Compound & Symmetry & Case & experimental value & Functional & Remark & Calculated bandgap energy [eV] \\
\hline
ordered SnAs$_{0.25}$P$_{0.75}$ & P-3 & - & - & HSE & - & 0.0 \\
FrLa(SeO$_{4}$)$_{2}$ & P-3 & - & - & HSE & - & 6.2 \\
LiCd$_{2}$InS$_{4}$ & I-42m & - & - & r²SCAN & - & 2.1 \\
Pd$_{7}$CuAu$_{4}$ & P-1 & - & - & r²SCAN & - & 0.0 \\
ZrN$_{2}$O$_{5}$ & P-1 & - & - & r²SCAN+rVV10 & - & 2.8 \\
FrK4Br5 & Immm & +3.6% uniaxial strain along [010], other dimensions held & - & r²SCAN & - & 4.7 \\
trivanadium heptaoxide & I4/mmm & - & - & HSE & - & 0.0 \\
ZrTiN2 & C2 & -3% biaxial strain in the (010) plane & - & HSEsol & - & 0.0 \\
LaPt2CuSi2 & P-3m1 & - & - & WC & - & 0.0 \\
CdSnZnO$_{3}$ & P2$_{1}$/m & (010)-oriented surface, 8.8 Å thick layer & - & HISS & - & 2.3 \\
V$_{2}$MoO$_{8}$ & C2/m & at 6 GPa & - & r²SCAN & doubtful: the gap is so narrow that the bands may be crossed or inverted & 0.1 \\
YPdIn$_{2}$ & Cmcm & - & - & r²SCAN & - & 0.0 \\
ordered Cd$_{0.2}$Zn$_{0.8}$S & R3m & - & Cd0.2Zn0.8S (alloy, F-43m): band gap = 3.25 eV (film, 190 nm, optical absorption) & revPBE0+SOC & - & 3.5 \\
ordered InTe$_{0.5}$Se$_{0.5}$ & P-6m2 & - & - & HSEsol & - & 0.7 \\
Ti$_{3}$NiAl$_{2}$C & Fd-3m & - & - & r²SCAN & - & 0.0 \\
MgZn3TeSe3 & Cm & - & - & PBE0 & - & 2.7 \\
SrPdGa$_{2}$Si & C2 & - & - & GGA-PBEsol & - & 0.0 \\
Ta2O5 & Cmmm & +1.2% biaxial strain in the (100) plane & unstrained Ta2O5 (phase not stated): band gap = 3.85 eV (crystalline) & GGA-PBEsol & - & 2.2 \\
Au$_{3}$Se$_{5}$ & P1 & - & - & HSE & - & 0.3 \\
51R-carborundum & R3m & - & SiC (6H, P63mc): band gap = 2.9 eV (298 K) & r²SCAN & - & 2.4 \\
HgSn$_{2}$Br$_{6}$ & C2/m & - & - & HSE & - & 2.6 \\
bismuth orthophosphate & I4$_{1}$/a & - & BiPO4 (phase not stated): band gap = 3.7 eV & r²SCANh & - & 5.0 \\
oxygen difluoride & Aea2 & - & - & HSE & - & 5.5 \\
Co5Ir & C2/m & - & - & GGA-PBEsol & - & 0.0 \\
C$_{12}$H$_{24}$CdCl$_{6}$N$_{4}$O$_{2}$ & P-1 & - & - & HSE & - & 3.9 \\
Sc$_{3}$GaO$_{6}$ & Cmc2$_{1}$ & - & - & HSE & - & 5.8 \\
K$_{2}$Cd$_{2}$Te$_{2}$S & C2/m & - & - & r²SCAN+rVV10 & - & 2.1 \\
HgZn$_{2}$SeS$_{2}$ & Cmc2$_{1}$ & - & - & HSE & - & 1.9 \\
Zr$_{3}$TaN$_{4}$ & Pmm2 & - & - & DFT-LDA & - & 0.0 \\
Na$_{3}$Tl$_{3}$CoBr$_{8}$ & R-3m & - & - & HSE & - & 3.2 \\
ordered Sn$_{0.5}$Si$_{0.5}$P & I-42d & fixed ZnSiP$_{2}$ cell & - & vdW-DF2 & - & 0.0 \\
ordered W$_{0.25}$Mo$_{0.75}$S$_{0.25}$Se$_{1.75}$ & P3m1 & at 3 GPa & - & evGW0@r²SCAN & - & 0.9 \\